DFT results

| compound | symmetry | case | experiment | theory | result |
|---|---|---|---|---|---|
| tetragonal In4RbBrCl4 | P4 | - | - | r2SCAN+rVV10 | formation energy -1.2 eV/atom |
| tetragonal Mn2YSi2 | I4/mmm | double counting: fixed, kelvin: 600 | - | PBEsol+DMFT at 600 K with a fixed double counting, paramagnetic | paramagnet's gap by DMFT 0.0 eV; paramagnet's largest lasting local moment along one axis by DMFT 2.1 μB; largest instantaneous local moment along one axis by DMFT 2.72 μB |
| face-centered cubic palladium | - | [110]–[001] shear strain: +2.25% | unstrained Pd (Fm-3m): plasma energy 5.46 eV (Drude fit by eye to infrared optical constants) | AM05 | density of states within about 0.2 eV of the Fermi level 2.100 states/eV per atom; mean Fermi velocity 2.977 10⁵ m/s; Drude plasma energy (mean over directions) 7.530 eV; resistivity times mean free path, ρλ (mean over directions) 4.021 10⁻¹⁶ Ω m²; energy relative to the unstrained cell 1.712 meV/atom; shear stress 1.766 GPa |
| sphalerite-type cadmium(II) telluride | - | under uniaxial strain of -3% in the [001] direction | unstrained CdTe (zincblende, F-43m): density 5.854 g/cm³ | PBEsol | density 5.835 g/cm³; mean distance to the nearest neighbour 2.811 Å; shortest distance from Cd to its first shell of neighbours 2.811 Å; longest distance from Cd to its first shell of neighbours 2.811 Å; mean transverse strain 1.238 % |
| BaCu2Ge2 | I4/mmm | - | - | r2SCAN | width of the hyperbolic range of photon energy 0.00 eV; chroma C* 1; lightness L* 75; redness a* -1; yellowness b* 0.00; least plasma energy over polarisations 4.97 eV |
| cubic RuGe | Pm-3m | neutral germanium antisite on the ruthenium site (Ge_Ru), supercell of 32 atoms | - | r2SCAN | calculated gap between filled and empty levels 0.000 eV |
| triclinic Mn4Li5O10 | P1 | - | - | r2SCAN+U | largest atomic moment 3.20 μB; lead of parallel spins over the best other order -3 meV per magnetic atom |
| trigonal Al3AsSb2 | P3m1 | under uniaxial strain of +1.5% in the [0001] direction | - | PBEsol | lattice constant a 4.234 Å; lattice constant c 10.57 Å; density 4.040 g/cm³; mean distance to the nearest neighbour 2.572 Å; shortest distance from Al to its first shell of neighbours 2.486 Å; longest distance from Al to its first shell of neighbours 2.688 Å |
| monoclinic GeH3Br | P21/c | - | - | r2SCAN+D4 | density 2.95 g/cm³; energy above competing phases 46 meV/atom |
| orthorhombic NbZrP | Pnma | - | - | r2SCAN | share of sunlight that a flat surface absorbs 44 %; plasmonic quality −ε1/ε2 at 633 nm 0.00; reflectance at 633 nm 55 %; transmittance of daylight through a film 10 nm thick 20 %; contrast of the reflectance between polarisations at 633 nm 3 points; mean ε2 of the transitions between bands from 800 to 2500 nm 35.7 |
| W4S7Se | P3m1 | +0.8% biaxial strain in the (0001) plane | - | PBE+D3(BJ) | calculated smallest direct gap 1.253 eV |
| hexagonal Li5Ba | P6/mmm | - | - | LDA | volume 27 Å³/atom |
| tetragonal PbLa | P4/mmm | treated as non-magnetic | - | r2SCAN | formation energy -0.7 eV/atom |
| cubic MnLi4H6 | Im-3m | - | - | HSE06 | calculated least direct gap 2.76 eV |
| SiH2(CH3)[N(CH3)2] precursor at a process temperature of 300 °C | - | - | - | B3LYP-D3(BJ) energies with OrbMol vibrations in transition-state theory | log10 of the selectivity for oxide 6.60 |
| orthorhombic strontium yttrate (SrY2O4) | Cmcm | - | - | r2SCAN | formation energy -3.6 eV/atom |
| triclinic CaIO4H | P1 | - | - | r2SCAN | formation energy -1.4 eV/atom |
| hydrogen in copper with 100 ppm of scandium at 300°C | - | - | - | VASP (PBEsol) | migration barrier 0.410 eV; trap's binding energy 0.0670 eV |
| tetragonal Al5RhW2 | P4/mmm | - | - | r2SCAN | calculated band gap 0.0 eV |
| orthorhombic zirconium diantimonide (ZrSb2) | Pnma | - | ZrSb2 (Pnnm): volume 24.13 Å³/atom (diffraction) | r2SCAN | volume 24 Å³/atom |
| monoclinic yttrium tritelluride (YTe3) | P21/m | - | - | PBE | formation energy -0.8 eV/atom |
| tetragonal NiLi2P2 | P4/mbm | - | - | r2SCAN | volume 13 Å³/atom |
| orthorhombic AlMgCsF6 | Imma | - | - | r2SCAN0 | volume 14 Å³/atom |
| cubic Mg2SiSe4 | Fd-3m | - | - | PBEsol | lowest optical phonon at the zone centre (negative if imaginary) 63.51 cm⁻¹ |